Simulation summary

Crystal & Symmetry & Case & Theory & Remark & Volume [Å³/atom] & observed \\
\hline
As3Te2Se & P-3m1 & - & r2SCAN+D4 & - & 25 & - \\
Ta2Co2RuIrZn2 & P-4m2 & - & DFT (r2SCAN) & - & 14 & - \\
Al3InP2Sb2 & Cm & - & DFT (PBEsol) & - & 26 & - \\
Sr3Rh7B2 & R-3m & - & DFT (r2SCAN) & - & 17 & - \\
Sc2Ge2O7 & P43212 & - & DFT (PBEsol) & - & 11 & - \\
HgAl2 & Fm-3m & - & DFT (LDA) & - & 20 & - \\
Rb2PaOs3O12 & C2 & - & DFT (r2SCAN) & - & 16 & - \\
La3Mg7Ag4 & C2/m & - & DFT (r2SCAN) & - & 24 & - \\
Th5GeSe4 & Immm & - & DFT (r2SCAN) & - & 27 & - \\
Cu3AlS4 & I-42m & - & MACE-MPA-0 (machine-learned potential) & - & 18 & - \\
Cu2MgSnSe4 & I-4 & - & DFT (r2SCAN) & - & 24 & - \\
CaCoCu2O4 & P4/mmm & - & hybrid DFT (HSE06) & doubtful & 12 & - \\
La7Mn7TaO24 & R3 & - & hybrid DFT (HSE06) & - & 12 & - \\
K2GeBr4 & I4/mmm & - & MS0 & - & 36 & - \\
LaCuSb & P63/mmc & - & DFT (PBEsol) & - & 24 & - \\
BiAsSe & C2/m & at 1.5 GPa & HSE06+D3(BJ) & - & 25 & - \\
Sr2Ag3Ga5 & Ibam & - & DFT (r2SCAN) & - & 22 & - \\
InSbF6 & C2/m & +1.5% uniaxial strain along [100] & DFT (r2SCAN) & - & 18 & - \\
CaLiSeF & P4/nmm & - & DFT (PBEsol) & - & 17 & - \\
V2WO8 & P212121 & - & r2SCAN+U & - & 14 & - \\
Pd2ZrGa & Fm-3m & - & DFT (PBE) & - & 17 & - \\
LaVN3 & P21/c & - & DFT (r2SCAN) & - & 15 & - \\
Fe5Co2Ni & P4/mmm & - & DFT (r2SCAN) & - & 11 & - \\
Mn2Ni4Zn3 & P-3m1 & - & DFT (r2SCAN) & - & 12 & - \\
Mg4CuGa & I422 & - & DFT (r2SCAN) & - & 19 & - \\
Ti4GaSi & I422 & - & WC & - & 16 & - \\
CsCu2Br3 & Cmcm & - & r2SCAN+rVV10 & - & 28 & volume = 29.52 Å³/atom (diffraction) \\
Zn2HfTiO6 & R3 & - & SevenNet-l3i5+D3(BJ) (machine-learned potential) & - & 11 & - \\
ScHf4TaGe4 & P4/m & - & DFT (r2SCAN) & - & 18 & - \\
Cs2HgSiSe4 & I-4 & - & DFT (PBEsol) & - & 33 & - \\
Tl2PbNpF8 & I-4m2 & - & DFT (r2SCAN) & - & 18 & - \\
Ti2Mo3 & R-3m & - & MACE-MPA-0 (machine-learned potential) & - & 16 & - \\